First-principles data

| Compound | Space group | Case | Theory | Result | experiment |
|---|---|---|---|---|---|
| CoCuAl3 | P3m1, No. 156 | - | MACE-MPA-0 (machine-learned potential) | c44 77.42 GPa; Poisson's ratio from the Hill-averaged bulk and shear moduli 0.253; longitudinal acoustic velocity (polycrystalline average) 7.108 km/s; shear sound speed (polycrystalline) 4.090 km/s; Debye temperature ΘD from the average sound velocity 559.7 K | - |
| LiCu2Al | Fm-3m, No. 225 | - | GGA-PBEsol | c44 86.55 GPa; Poisson's ratio from the Hill-averaged bulk and shear moduli 0.292 | - |
| calcium oxide | - | at 8 GPa | LDA | c44 81.15 GPa; Poisson's ratio from the Hill-averaged bulk and shear moduli 0.249; longitudinal acoustic velocity (polycrystalline average) 8.873 km/s; shear sound speed (polycrystalline) 5.131 km/s; Debye temperature ΘD from the average sound velocity 733.4 K | CaO (Fm-3m) at ambient pressure: Poisson's ratio 0.21 (isotropic average of measured elastic constants), longitudinal speed of sound 8.12 km/s (298 K), Debye temperature 671 K (300 K, from elastic constants); CaO (NaCl type, Fm-3m) at ambient pressure: C44 81 GPa (single crystal, 298 K, adiabatic); CaO (rock salt, Fm-3m) at ambient pressure: transverse speed of sound 4.932 km/s (298 K, Hill average of single-crystal constants, ultrasonic pulse) |
| B2 CoAl | Pm-3m | - | GGA-PBEsol | c44 155.1 GPa; Poisson's ratio from the Hill-averaged bulk and shear moduli 0.246; longitudinal acoustic velocity (polycrystalline average) 7.481 km/s; shear sound speed (polycrystalline) 4.343 km/s; Debye temperature ΘD from the average sound velocity 641.0 K | Debye temperature 630 K (calorimetric, adiabatic low-temperature calorimetry) |
| indium nitride | - | - | PET-OMAD-S (machine-learned potential) | c44 44.32 GPa; Poisson's ratio from the Hill-averaged bulk and shear moduli 0.329; HV (empirical estimate) 7.544 GPa; longitudinal acoustic velocity (polycrystalline average) 5.338 km/s; shear sound speed (polycrystalline) 2.693 km/s; Debye temperature ΘD from the average sound velocity 360.4 K | Vickers hardness 11.2 GPa, Debye temperature 660 K (298 K); InN (P63mc): C44 55 GPa (film, grazing-incidence inelastic x-ray scattering) |
| ZrTiN2 | R-3m, No. 166 | - | PET-OMAD-S (machine-learned potential) | c44 177.5 GPa; Poisson's ratio from the Hill-averaged bulk and shear moduli 0.265; longitudinal acoustic velocity (polycrystalline average) 8.016 km/s; shear sound speed (polycrystalline) 4.535 km/s; Debye temperature ΘD from the average sound velocity 684.9 K | - |
| CdHgSeTe | P3m1, No. 156 | - | PET-OMAD-S (machine-learned potential) | c44 10.96 GPa; Poisson's ratio from the Hill-averaged bulk and shear moduli 0.370; longitudinal acoustic velocity (polycrystalline average) 2.973 km/s; shear sound speed (polycrystalline) 1.351 km/s; Debye temperature ΘD from the average sound velocity 143.7 K | - |
| TiNiAl2 | P3m1, No. 156 | - | SevenNet-l3i5 (machine-learned potential) | c44 45.41 GPa; Poisson's ratio from the Hill-averaged bulk and shear moduli 0.407 | - |
| beta-cristobalite-type germanium dioxide | I-42d, No. 122 | - | PET-OMAD-S (machine-learned potential) | c44 26.03 GPa; Poisson's ratio from the Hill-averaged bulk and shear moduli 0.197; longitudinal acoustic velocity (polycrystalline average) 3.845 km/s; shear sound speed (polycrystalline) 2.362 km/s; Debye temperature ΘD from the average sound velocity 307.1 K | GeO2 (amorphous): Poisson's ratio 0.21; GeO2 (rutile, P42/mnm): longitudinal speed of sound 8.56 km/s (298 K), transverse speed of sound 4.9 km/s (298 K); GeO2 (tetragonal, P42/mnm): Debye temperature 870 K |
| B2 MgLa | Pm-3m | - | r²SCAN | c44 37.08 GPa; free-carrier plasma energy averaged over all directions 3.567 eV; bulk resistivity × MFP, directional mean 15.98 10⁻¹⁶ Ω m²; Poisson's ratio from the Hill-averaged bulk and shear moduli 0.252 | - |
| Y2RhZn | P4/mmm, No. 123 | - | WC | c44 36.91 GPa; Poisson's ratio from the Hill-averaged bulk and shear moduli 0.333; longitudinal acoustic velocity (polycrystalline average) 4.357 km/s; shear sound speed (polycrystalline) 2.181 km/s; Debye temperature ΘD from the average sound velocity 266.2 K | - |
| wurtzite boron nitride | - | - | PET-OMAD-S (machine-learned potential) | c44 313.8 GPa; highest Γ-point phonon frequency of the simulation cell 1130 cm⁻¹; Poisson's ratio from the Hill-averaged bulk and shear moduli 0.128; longitudinal acoustic velocity (polycrystalline average) 15.54 km/s; shear sound speed (polycrystalline) 10.14 km/s; Debye temperature ΘD from the average sound velocity 1835 K | longitudinal speed of sound 16000 m/s (wurtzite, orientational average, inelastic X-ray scattering), transverse speed of sound 11450 m/s (wurtzite, orientational average, inelastic X-ray scattering), Debye temperature 1460 K (w-BN (wurtzite)); BN (cubic, F-43m): Poisson's ratio 0.15 |